DFT results

r²SCAN predicts that Zr2FeIr [No. 123] has a largest spin moment within a sphere of 1.90 μB.
r2SCAN+U+rVV10 gives C2H7MnO8P [No. 14] a bulk over shear modulus of 1.98, a longitudinal sound speed of 5.41 km/s, a transverse sound speed of 2.97 km/s, a mean sound speed of 3.32 km/s, a Debye temperature of 481 K and a minimum lattice thermal conductivity of 1.5 W/(m K).
r²SCAN gives MgMnAu2 [No. 123] a permittivity at 633 nm (ε1) of -13 and a permittivity at 633 nm (ε2) of 15.
r2SCAN + spin-orbit coupling gives NbVO4 [No. 13] an orbital moments (spins along b, V) of -0.038 μB.
r²SCAN gives V2RuRh [No. 38] a plasma frequency of 3.41 eV, a rms Fermi velocity of 3.17 ×10⁵ m/s, a resistivity times mean free path of 14.2 ×10⁻¹⁶ Ω m², a lowest plasma frequency of 2.87 eV, a highest plasma frequency of 4.14 eV and a resistivity times mean free path along best axis of 9.62 ×10⁻¹⁶ Ω m².
LDA gives Pb2SSe [No. 160] an elastic constant C13 of 45.84 GPa, an elastic constant C33 of 111.6 GPa, an elastic constant C44 of 32.49 GPa and a Poisson's ratio (Hill average) of 0.332.
HSE06+D3 predicts that BiSBr [P21/m] (remark: without LO-TO splitting) has a highest zone-center phonon frequency of 278 cm⁻¹. In the lab, BiSBr (Pnma) shows a highest zone-centre phonon of 286.7 cm⁻¹ (Raman spectroscopy).
r2SCAN+rVV10 predicts that RbNaZnTe2 [No. 15] has a mean electron effective mass of 0.22 electron masses.
r²SCAN predicts that MgPd4Pt [No. 65] has a permittivity at 633 nm (ε1) of -13 and a permittivity at 633 nm (ε2) of 20.
PBEsol predicts that Te_S in Pd2AgS3 [No. 164] (1/18 substitution) has a theoretical gap between filled and empty levels of 0.000 eV.
r2SCAN+rVV10 predicts that a R-3m Bi2Te2S (0001)/P42/nmc HfO2 (101) junction has a work of separation of 0.32 J/m², a shortest distance across of 3.23 Å and an interface dipole of -0.21 eV.
r²SCAN gives Ti(AsO4)F [No. 15] a hole mass (along b) of 2.5 m_e, a hole mass (at 16° from c) of 2.9 m_e and a hole mass (at 16° from the normal to the bc plane) of 7.0 m_e.
PBEsol gives Ta2MoN3 [No. 189] a lowest optical phonon at the zone centre (negative if imaginary) of 175.4 cm⁻¹.
r2SCAN+rVV10 gives GdI2Cl [C2/m] a sizes of spin moments (with spin-orbit coupling, Gd) of 6.93 μB.
RPA+ on r2SCAN's orbitals predicts that Hf migration by the vacancy mechanism in TiO2 (anatase, on Ti's site, paired with a vacancy of Ti, charge -4) (remark: The r2SCAN search in 216 sites also met a path whose top is at only about 2.3 eV; this method missed its lab check) has a migration barrier (within the (1 0 -1) plane) of 2.75 eV.
r2SCAN+U+rVV10 predicts that Fe2SnCl8 [No. 12] has a hole mass (at 12° from a) of 1.5 m_e, a hole mass (along b) of 7.5 m_e and a hole mass (at 12° from the normal to the ab plane) of 8.4 m_e.
r2SCAN+rVV10 gives brannerite-type MgV2O6 [C2/m] (at 600 K) a cubic forces at classical thermal displacements percent of harmonic of 21, a four phonon percent of heat carrying phonons scattering of 20 and a tunnelling percent of conductivity of 14.
r²SCAN gives LaZn3Al [No. 67] (remark: metallic, and in good metals electrons carry most of the heat) a bulk over shear modulus of 1.65, a longitudinal sound speed of 4.80 km/s, a transverse sound speed of 2.78 km/s, a mean sound speed of 3.08 km/s, a Debye temperature of 341 K and a minimum lattice thermal conductivity of 0.79 W/(m K).
r2SCAN+rVV10 predicts that BaCa2MgCl8 [P2/m] has a theoretical least direct gap of 5.49 eV.
r²SCAN predicts that Ba3Zn2Ge3 [No. 63] has a states at the Fermi level per eV per atom of its element (Ba 5d) of 0.024, a states at the Fermi level per eV per atom of its element (Zn 3d) of 0.00, a states at the Fermi level per eV per atom of its element (Ge 4s) of 0.004 and a states at the Fermi level per eV per atom of its element (Ge 4p) of 0.018.
HSE06 predicts that the (001) surface of LuAlO3 [Pnma] (ending in O over 2 O and Lu, from the bulk band edges) has a surface electron affinity of -0.66 eV.
r2SCAN+rVV10 shifted to the HSE06 gap predicts that Rb3Ru2Cl9 [No. 194] has a refractive index at long wavelengths of 2.02, an electronic permittivity of 4.09, a refractive index at 589 nm of 1.80, a birefringence at long wavelengths of 0.266, a birefringence at 589 nm of 0.219 and an onset of direct absorption at 1 per μm of 1.84 eV.
r2SCAN+rVV10 with HSE06 band edges gives In (101)/baddeleyite-structured ZrO2 (111) an electron barrier of 0.995 eV.
r²SCAN predicts that La2Rh4Sb3As [No. 115] has a formation energy of -0.97 eV per atom.
r²SCAN predicts that NiZn4 [No. 87] has a phonon-limited resistivity at 300 K along the best direction in r2SCAN, with any correction for spin-orbit coupling of 7.53 μΩ cm.
optPBE-vdW predicts that LuH2Br [No. 166] has a formation energy of -1.16 eV per atom.
PBEsol gives RbCl2F [No. 123] (-0.5% uniaxial deformation along [100]) a lowest optical phonon at the zone centre (negative if imaginary) of 47.16 cm⁻¹.
HSE06 predicts that Ag3HfF9 [No. 9] has a theoretical least direct gap of 1.24 eV and a theoretical band gap with spin-orbit coupling of 1.18 eV.
r²SCAN predicts that Na3Rh3TiS8 [No. 166] has an electrons per atom (filled shells, Rh 4d) of 7.8, a band centre from the valence band top (filled shells, Rh 4d) of -2.51 eV, an electrons per atom (filled shells, Ti 3d) of 2.5, a band centre from the valence band top (filled shells, Ti 3d) of -3.14 eV, an electrons per atom (filled shells, S 3p) of 4.7 and a band centre from the valence band top (filled shells, S 3p) of -3.17 eV.
rVV10 gives TiW3S5Te3 [No. 156] a lowest optical phonon at the zone centre (negative if imaginary) of 14.59 cm⁻¹.
optB88-vdW predicts that kotulskite (PdTe) has a lowest optical phonon at the zone centre (negative if imaginary) of 70.26 cm⁻¹.
PET-MAD-S 1.6+D3(BJ) (machine-learned potential) predicts that CH5NO2 [Pc] (at 1 GPa) has a lowest optical phonon at the zone centre (negative if imaginary) of 52.68 cm⁻¹.